At the HSE06 level, trigonal ZrSn2O6 [P-31m] shows a calculated band gap of 5.02 eV.
At the r2SCAN level, Y4O5 [P-3m1] shows a calculated band gap of 0.00 eV.
At the r2SCAN level, tetragonal Cu2MgO4 [I41/a] shows a calculated band gap of 0.92 eV.
According to HSE06, orthorhombic PtSnTe [Pca21] has a calculated band gap of 0.17 eV.
According to GW (G₀W₀@r2SCAN), trigonal ordered MnSe0.5Te0.5 [P3m1] (cell parameters taken from Cd2SeTe) has a calculated band gap of 1.25 eV. As measured, MnSe0.5Te0.5 (alloy, P63mc) has a band gap of 2.7 eV (film, UV-visible optical transmission).
At the HSE06 level, rhombohedral Na3TaSeS3 [R3m] shows a calculated band gap of 4.06 eV.
At the PBEsol level, YCuSnSe2S [Cc] (-1.2% biaxial strain in the (100) plane) shows a calculated band gap of 0.97 eV.
According to HSE06, monoclinic Ba2Cu2ZrSe5 [C2/m] has a calculated band gap of 0.64 eV.
According to HSE06, orthorhombic Tl3At2Br [Immm] has a calculated band gap of 2.20 eV.
According to r2SCAN, orthorhombic CrRh6Al5 [Immm] has a calculated band gap of 0.00 eV.
At the HSE06 level, MgHgZn2S4 [I-42m] shows a calculated band gap of 2.66 eV.
At the HSE06 level, tetragonal CuCdRhF6 [P42nm] shows a calculated band gap of 1.53 eV.
At the r2SCAN+rVV10 level, SrSmInBr6 [P-31c] (remark: 4f levels left out) shows a calculated band gap of 3.12 eV.
At the r2SCAN+U+rVV10 level, tetragonal CsMnIn2Br5 [I4/mcm] shows a calculated band gap of 2.67 eV.
At the HSE06 level, Sr2Zn2SnSi [P-6m2] shows a calculated band gap of 0.00 eV.
According to HSE06, orthorhombic KAs [P212121] has a calculated band gap of 1.37 eV.
At the r2SCAN level, Na2B2S7 [C2/c] shows a calculated band gap of 2.71 eV.
According to PBEsol+DMFT, a tetragonal VWGe4(110) slab [P4/mmm] (thickness t = 6.9 Å) has a calculated band gap of 0.00 eV.
According to r2SCAN, tetragonal Y2Pd4CuAs3 [P-4m2] has a calculated band gap of 0.00 eV.
At the HSE12s level, cubic Ru3Ga [Fm-3m] (cell parameters taken from Fe3Ga) shows a calculated band gap of 0.00 eV.
At the HISS level, monoclinic ordered GaSn0.5Ge0.5Se [Cm] shows a calculated band gap of 0.00 eV.
At the HSE06 level, orthorhombic Cd4PbSn3S8 [Pmm2] shows a calculated band gap of 0.69 eV.
At the HSE06 level, rhombohedral NaRhSSe [R3m] shows a calculated band gap of 1.78 eV.
At the HSE06 level, monoclinic Au2InSb [Pm] shows a calculated band gap of 0.00 eV.
According to TASK, orthorhombic BiInS3 [Cmc21] has a calculated band gap of 2.57 eV. In the lab, BiInS3 (Pnma) shows a band gap of 1.3 eV (film, 500 nm, optical absorption).
According to HSE06, orthorhombic KThBr5 [Cmcm] has a calculated band gap of 4.49 eV.
According to HSE06, monoclinic Tl3U2PuSe6 [C2/m] has a calculated band gap of 0.94 eV.
According to r2SCAN, cubic Pt [Fm-3m] has a calculated band gap of 0.00 eV. In the lab, it shows a band gap of 0 eV (a metal, no gap).
According to TASK, NaTe [P-1] has a calculated band gap of 1.32 eV.
According to r2SCAN+SOC, cubic V6CuNi [Pm-3] has a calculated band gap of 0.00 eV.
According to HSE06, trigonal Zr6CN2 [P-31m] has a calculated band gap of 0.00 eV.
At the B1WC level, monoclinic Ba2TcH7 [Cm] (+6.75% shear, axes [001] and [010]) shows a calculated band gap of 2.69 eV.